Simulation summary

Crystal & Symmetry & System & Theory & Remark & Result & lab value \\
\hline
Cu3Au-type MgPt3 & - & (111)-oriented surface & BEEF-vdW, on RPBE's structures & - & adsorption energy ΔE_H calculated with the BEEF-vdW functional -0.33 eV & - \\
Ni5 Sc3 Sn5 Zr2 & Imm2 & (051)-oriented surface, spin-restricted & r²SCAN & - & surface energy 1.60 J m-2 & - \\
Sr3BN3 & P4/mmm & at 300 K & r²SCAN & - & phonon thermal conductivity 4.8 W/(m K); κ_L (isotopically pure) 4.8 W/(m K); lattice thermal conductivity κ_L for 100 nm grains 3.6 W/(m K); lattice thermal diffusivity α_L 2.5 mm²/s; constant-volume heat capacity 1.89 MJ/(m³ K); heat-capacity-weighted mean anharmonic linewidth relative to frequency (%) 2.7 & - \\
MnRuRhAl & F-43m & - & r²SCAN & - & net magnetic moment μ 0.00 μ_B/atom & - \\
UN (uranium nitride) & R-3m & - & r²SCAN & - & mean atomic volume 14.8 Å³/atom & UN (Fm-3m): volume = 14.56 Å³/atom (diffraction) \\
Al1 Sb1 Se4 & C2/m & - & r²SCAN+rVV10 & may be too low, without LO-TO splitting & high-frequency edge of the phonon DOS 337 cm^-1 & - \\
C1 La5 S4 & I4/m & - & r²SCAN & - & elastic modulus c11 172 GPa; elastic modulus c12 49.6 GPa; elastic modulus c13 29.4 GPa; elastic modulus c33 195 GPa; elastic modulus c44 33.0 GPa; elastic modulus c66 49.5 GPa & - \\
Eu1 Fe1 O7 P2 & P-1 & Mössbauer signal from 151Eu nuclei & r²SCAN & - & isomer shift at Eu nuclei (EuF3 standard) -13.0 mm/s; Eu Mössbauer quadrupole coupling constant e²qQ 12.44 mm/s; Eu-site V_zz 9.90 ×10²¹ V/m²; (V_xx − V_yy)/V_zz at the Eu site 0.60 & - \\